franklinite (ZnFe2O4) by PBE0 => bulk modulus 187 GPa; vs measured: bulk modulus = 174 GPa (powder, synchrotron X-ray diffraction in He or Ne)
orthorhombic LaGaO3 by r²SCAN+rVV10, under hydrostatic pressure => bulk modulus 184 GPa; vs measured: bulk modulus = 172 GPa (isothermal equation of state from diffraction to 2.2 GPa)
RbGd2CuSe4 [Cmcm] by r²SCAN+rVV10 => bulk modulus 50 GPa
Na2Nb4O11 [Cc] by r²SCAN => bulk modulus 132 GPa
double perovskite LiNd2IrO6 by r²SCAN => bulk modulus 123 GPa
CaCu4Sn [F-43m] by HSE => bulk modulus 85 GPa
Ag2TaSbO6 [R-3] by r²SCAN => bulk modulus 196 GPa
Sc6Pd5Bi [Immm] by r²SCAN => bulk modulus 104 GPa
WMoSi4 [P4/mmm] by r²SCAN => bulk modulus 227 GPa
BaMgO2 [Cmcm] by PET-OMAD-S (machine-learned potential) => bulk modulus 93 GPa
Rh2(SO4)3 [R-3] by r²SCAN => bulk modulus 74 GPa
TaNiSb [P63/mmc] by PET-OMat-S (machine-learned potential) => bulk modulus 159 GPa